First-principles data

Within hybrid DFT (HSE06), a (001)-oriented surface of monoclinic Li3Ba2NbN4 [C2/c] (19.1-Å-thick slab) is found to have a surface energy per unit area of 0.88 J/m^2.
monoclinic CsRuH2Cl8 [C2/m] was studied in r2SCAN+rVV10, where its largest sphere-integrated spin magnetic moment equals 1.75 μB.
Within r2SCAN+rVV10, I4/mmm WSi2(001) on Pmn21 Cu2MgSiS4(110) (remark: this method failed a lab check: work of separation) is found to have a W_sep of 1.11 J/m^2.
Ag2InGaS4 [I-4] was studied in DFT (r2SCAN), where its V/N equals 23.0 Å³/atom.
Within DFT (r2SCAN), NaZn13-type BaCu13 is found to have an electron-phonon resistivity at 300 K of 7.2 micro-ohm cm.
Within DFT (r2SCAN), hexagonal Y3CuAl3Sn2 [P-62m] is found to have a theoretical band gap in the presence of spin-orbit coupling of 0.00 eV.
tetragonal VIr (+1% (100) biaxial strain) was studied in OFR2, where its V/N equals 13.7 Å³/atom. In experiments on unstrained VIr (P4/mmm), the volume is 14.00 Å³/atom (diffraction).
monoclinic Tl3PrY2Se6 [C2/m] was studied in r2SCAN+rVV10, where its energy separation between the two highest valence bands equals 1.03 eV.
Within DFT (r2SCAN), TiRhIrSn [I-4m2] is found to have a bulk elastic modulus of 220 GPa.
Within DFT (r2SCAN), the point defect Va(Pd)^0 (10-fold site) in tetragonal Pd5Sn7 [I4mm] (calculated in a cell of 36 atoms) is found to have a mean radial displacement of the defect's first coordination shell (positive outward) of -0.070 Å and a maximum host-atom displacement of 0.139 Å.
Within r2SCAN+rVV10, monoclinic Cs2Sc2ZrSe6 [C2/m] is found to have an electron effective mass m* of 0.74 m_0.
ScAlO3 [R-3] (at 300 K) was studied in DFT (r2SCAN), where its third-order force as a percentage of the second-order force for classical thermal displacements equals 12, its percentage contribution of four-phonon processes to the scattering of heat-carrying phonons equals 3 and its percent of lattice heat conduction due to interband phonon tunneling equals 4.
amorphous GeTeSe (atomic ratio Ge:Te:Se = 47:36:17) was studied in r2SCAN+rVV10 (remark: a learned potential made the glass), where its density equals 5.235 g/cm³, its E-modulus equals 27.287 GPa, its mean number of nearest neighbours equals 2.953, its bond length (mean) equals 2.634 Å and its formation energy equals 0.001 eV atom⁻¹.
Within r2SCAN+U, monoclinic Na3MoF7 [Cm] is found to have a theoretical minimum direct band gap of 3.52 eV.
Sn on Cu's site in Cu6SnWS8 [F-43m] was studied in r2SCAN with HSE06 band edges (remark: further charges may be stable), where its (1+/0) donor level above the valence band equals 1.55 eV and its (1+/0) donor level below the conduction band equals 0.05 eV.
Within DFT (r2SCAN), orthorhombic antiperovskite Ca3GeO [Pnma] (at 600 kelvin) is found to have a phonon frequency below which 50% of the heat is carried of 98 cm-1 and a phonon frequency below which 90% of the heat is carried of 299 cm-1.